Computed values

When As2 In3 P1 (alloy, F-43m) is measured, the band gap is 0.7 eV (0 K, transmission edge and photoluminescence). We ran r²SCAN0 on As2 In3 P1 in Imm2, orthorhombic and found that its calculated minimum vertical band gap is 1.433 eV.
As measured, MgO2 (Pa-3) has an optical gap of 4.41 eV (nanostructure, UV-Vis absorption). When cubic MgO2 ((001) in-plane biaxial strain of -3%, no out-of-plane cell relaxation) is calculated with DFT-HSE06, the calculated minimum vertical band gap is 6.500 eV.
We ran optPBE-vdW on the (010) surface of Pb3SSe2 in P21/m (8.5 Å film) and found that its calculated minimum vertical band gap is 1.296 eV.
When TiPt2S6 (titanium platinum sulfide) in R-3, rhombohedral (at 1.5 gigapascals) is calculated with HSE06+D3, the calculated minimum vertical band gap is 1.702 eV and the directionally averaged hole effective mass (harmonic mean) is 0.887 m_0.
We ran DSH on BaSrBi4O12 (barium strontium bismuth oxide) in C2/m, monoclinic ((001) in-plane biaxial strain of +1.6%, no out-of-plane cell relaxation) and found that its calculated minimum vertical band gap is 3.653 eV.
We ran DFT-HSE06 on a (11-20) slab of C4 Si1 Ta2 Ti1 in P3m1, trigonal (4.9 Å thick film) and found that its calculated minimum vertical band gap is 0.767 eV.
We ran PBEsol+U on Cd1 Pb1 S1 Se1 in P-6m2, hexagonal and found that its calculated minimum vertical band gap is 0.511 eV.
We ran PBEsol+D3 on Ba1 Ca1 Cs2 Se4 Zn1 in Cm, monoclinic (under biaxial strain of +3% in the (010) plane) and found that its calculated minimum vertical band gap is 1.643 eV.
We ran DD-r²SCANH on C1 Cl1 F3 in Cmc21, orthorhombic (at 2 gigapascals) and found that its calculated minimum vertical band gap is 12.03 eV.
When Ba4Bi2O (barium bismuth oxide) in I4mm, tetragonal (lattice fixed to that of Sr4Bi2O) is calculated with HSE12, the calculated minimum vertical band gap is 0.940 eV.
We ran DFT (LDA) on Br3 Ge1 H1 in P63, hexagonal and found that its calculated minimum vertical band gap is 3.281 eV.
When a (100) slab of Cs2Te3 (cesium telluride) in Immm, orthorhombic (4.4 Å thick film) is calculated with HSEsol, the calculated minimum vertical band gap is 1.770 eV.
We ran DFT-HSE06 on Mg2 Pb3 S2 Se3 in Imm2, orthorhombic (under uniaxial strain of +0.75% in the [100] direction) and found that its calculated minimum vertical band gap is 1.458 eV, its E_strained − E_unstrained is 0.256 meV per atom and its uniaxial stress (+ tensile, − compressive) is 0.590 GPa.
We ran DFT-HSE06 on RbLaAu2Br6 (rubidium lanthanum gold bromide) in R3, rhombohedral and found that its calculated minimum vertical band gap is 1.223 eV.
We ran HISS on P2 Pb1 Si1 in I-42d, tetragonal and found that its calculated minimum vertical band gap is 0.937 eV.
When C12H12S4 in P21/c, monoclinic (at 2 gigapascals) is calculated with r²SCAN+D3(BJ), the calculated minimum vertical band gap is 1.339 eV.
As measured, unstrained ZnS (β, F-43m) has a band gap of 3.54 eV (300 K). When 10H-ZnS ((11-20) in-plane biaxial strain of +1.5%, no out-of-plane cell relaxation) is calculated with DFT-PBEsol, the calculated minimum vertical band gap is 1.919 eV.
We ran DFT-PBEsol on Mg3 Pb3 S1 Se5 in P3m1, trigonal (+4.5% [0001]/[1-100] shear strain) and found that its calculated minimum vertical band gap is 0.751 eV.
We ran DFT-HSE06 on Cu2ZnBr4 (copper zinc bromide) in P-42m, tetragonal (at 4.5 gigapascals) and found that its calculated minimum vertical band gap is 2.893 eV.
When Al4ZrTiO10 (aluminum zirconium titanium oxide) in Amm2, orthorhombic is calculated with BEEF-vdW, the calculated minimum vertical band gap is 3.298 eV.
We ran DFT-HSE06 on Ag1 K2 O4 Sb1 in I-4, tetragonal (under biaxial strain of -1% in the (001) plane) and found that its calculated minimum vertical band gap is 2.545 eV, its E_strained − E_unstrained is 0.406 meV per atom and its average in-plane stress (σxx + σyy)/2 (tensile > 0) is -0.305 GPa.
When Hf2ZrSiO8 in P-42m is calculated with DFT-HSE06, the calculated minimum vertical band gap is 5.654 eV and the median optical transition energy is 11.12 eV.
We ran TASK on AgCs2GaF6 in P-3m1 (on the lattice of AgTl2GaF6) and found that its calculated minimum vertical band gap is 5.369 eV.
We ran PBE0 on Ge1 Si3 in R3m, rhombohedral ((0001) in-plane biaxial strain of +1.6%, no out-of-plane cell relaxation) and found that its calculated minimum vertical band gap is 2.145 eV.